When rhombohedral NaInO₂ (sodium indate) (#166) is calculated with LDA, the CBM effective mass is 0.28 m_0.

We ran r2SCAN+D4 on triclinic Si₅N₂S₃Cl₁₀ (#1) and found that its calculated smallest valence-to-conduction band separation at the same k-point is 3.48 eV.

We ran r2SCAN+U on orthorhombic Co₂NiMg₂O₅ (#71) and found that its mass density is 5.39 g cm⁻³ and its energy relative to the most stable decomposition products is 0 meV per atom.

We ran PBEsol on orthorhombic AlZrSb (#62) (wavelength: 633, thickness: 10) and found that its smallest principal value of ħω_p is 2.07 eV, its reflectance R at λ = 633 nm is 55 %, its localized surface plasmon resonance quality factor −ε1/ε2 at 633 nm is 0.00, its CIE L* is 78, its a* is 0.00 and its CIELAB b* is 4.

When trigonal TiZr₂C₃ (#164) is calculated with PBEsol+SOC, the density of states within about 0.2 eV of the Fermi energy is 0.152 states/eV per atom.

When orthorhombic LuRuCH (#47) is calculated with r2SCAN, the net magnetic moment μ is 0.00 μB per atom.

We ran r2SCAN on AlB2-type MgB2 (P6/mmm) (at 10 GPa) and found that its lowest zone-center optical phonon frequency (negative if imaginary) is 378.3 1/cm, its basal-plane ρe-ph at 300 K is 5.129 μΩ·cm, its phonon-induced electrical resistivity in the c direction at 300 K is 4.860 μΩ·cm, its e-ph coupling constant is 0.595 and its 300 K electron mean free path is 22.59 nm. Experiment gives MgB2 (AlB2 type, P6/mmm) at ambient pressure a resistivity of 10 μΩ cm (300 K, clean sample). Experiment gives MgB2 (P6/mmm) at ambient pressure a resistivity of 9.6 μΩ cm (polycrystal, 300 K) and an electron–phonon coupling constant of 0.9 (by McMillan's formula, from measured Tc and average phonon energy, mu* = 0.1 assumed).

We ran PBE on hexagonal ScBC (#194) and found that its mass density is 4.19 g cm⁻³, its energy relative to the most stable decomposition products is -2 meV per atom, its cohesive energy is 6.68 eV/atom and its density of states at the Fermi energy is 0.12 per eV per atom.

When tetragonal TlNaSe₂ (#140) is calculated with an optimally tuned hybrid (PBE-based), the tuned fraction of short-range exact exchange is 26.8 % and the second central moment of the Wannier function used in the tuning procedure is 2.31 Å².

When hexagonal NbV₂HfN₄ (#187) is calculated with PBE, the mean atomic volume is 10.0 A^3/atom.

We ran HSE06 on triclinic AuLiAs₂I₈ (#2) and found that its calculated smallest valence-to-conduction band separation at the same k-point is 2.29 eV.

We ran r2SCAN+rVV10 on orthorhombic FeBaNS (#63) and found that its formation energy is -1.23 eV/atom.

When hexagonal Al₃CdZr₃ (#187) (non-spin-polarized) is calculated with r2SCAN, the mass density is 5.69 g cm⁻³, the cohesive energy is 4.46 eV/atom and the density of states at the Fermi energy is 0.76 per eV per atom.

When trigonal Al₃AsSb₂ (#156) (+1.5% uniaxial deformation along [0001]) is calculated with PBEsol, the mean atomic volume is 27.4 A^3/atom.

We ran r2SCAN on rhombohedral Ag₃Rb₃As₂ (#166) and found that its mass density is 5.03 g cm⁻³, its energy relative to the most stable decomposition products is -53 meV per atom and its cohesive energy is 2.51 eV/atom.

When orthorhombic FeErC₂ (#38) is calculated with PBEsol+DMFT at 600 K with a fixed double counting, paramagnetic (remark: 4f levels left out; 4f moments left out), the calculated paramagnetic-phase band gap from dynamical mean-field theory is 0.0 eV, the DMFT quasiparticle mass enhancement m*/mb is 1.6, the coefficient of the T-linear electronic heat capacity per formula unit in DMFT is 13.7 mJ/(mol K²), the equal-time local moment from DMFT is 1.84 Bohr magnetons and the local magnetic moment at long times in dynamical mean-field theory is 0.6 Bohr magnetons.

We ran HSE06 on tetragonal Ti₂SrPbO₆ (#123) (under 10 GPa pressure) and found that its calculated Eg is 2.62 eV. As measured, Pb0.5Sr0.5TiO3 (alloy) has an optical gap of 3.55 eV (film).

We ran r2SCAN on orthorhombic MnHfH₃ (#63) and found that its mean atomic volume is 7.9 A^3/atom.

We ran r2SCAN on LiNbF6 (Fm-3m) and found that its ion-clamped dielectric constant is 2.05, its lowest zone-centre optical mode frequency is -32 1/cm and its highest zone-centre vibrational frequency including the LO shift is 716 1/cm.

When NbSCl3 (Cm) is calculated with r2SCAN+D4, the net magnetic moment μ is 0.00 μB per atom.

We ran r2SCAN on orthorhombic FeMoP (#62) and found that its mean atomic volume is 11.9 A^3/atom.

When tetragonal Pb₃AgRb (#107) is calculated with r2SCAN, the mass density is 8.23 g cm⁻³, the energy relative to the most stable decomposition products is 28 meV per atom, the cohesive energy is 2.57 eV/atom and the density of states at the Fermi energy is 0.44 per eV per atom.

We ran G0W0@r2SCAN on orthorhombic TiK₂S₃ (#44) and found that its G0W0-corrected r2SCAN minimum direct band gap is 3.03 eV and its offset of the smallest direct gap above the band gap in G0W0 starting from r2SCAN is 0.00 eV.

We ran r2SCAN on BiPtTe (P213) and found that its net magnetic moment μ is 0.00 μB per atom.

We ran PBEsol on Be (P63/mmc) (at 6 GPa) (remark: without LO-TO splitting) and found that its ω_max(Γ) is 740 1/cm.

We ran r2SCAN on NaMoNF3 (Cc) and found that its maximum altermagnetic splitting ΔE_max is 0.06 eV, its avg. altermagnetic splitting ΔE_avg is 0.013 eV and its energy by which the lowest altermagnetic ordering is favored over its best non-AM competitor is 0.1 meV per magnetic atom.

We ran HSE06 on tetragonal WNbLiO₆ (#113) and found that its calculated smallest valence-to-conduction band separation at the same k-point is 3.98 eV.

When LaThTaO6 (P-62c) is calculated with r2SCAN, the formation energy is -3.70 eV/atom.

When rhombohedral Ca₃LiF₆ (#166) is calculated with r2SCAN, for the best-conducting or the mean polarisation, the photon energy for an interband contribution of 1 to the imaginary permittivity (light polarized along the best-conducting direction or polarization-averaged) is 10.11 eV and the lowest plasmon energy for the most conductive or the average polarisation is 1.53 eV.

We ran r2SCAN on orthorhombic CdSrNa₂Sb₂ (#31) and found that its mean atomic volume is 29.5 A^3/atom.

We ran PBEsol+DMFT at 600 K, paramagnetic on tetragonal MnB₂O₄ (#82) (double counting: following, kelvin: 600) and found that its Eg (DMFT, paramagnetic) is 6.4 eV, its largest screened local moment along one axis from paramagnetic DMFT is 4.9 Bohr magnetons and its highest DMFT-calculated instantaneous local moment along the quantization axis is 4.88 Bohr magnetons.

When tetragonal RhBa₂O₄ (#139) is calculated with r2SCAN (remark: the magnetic order is undecided), the net magnetic moment μ is 0.16 μB per atom.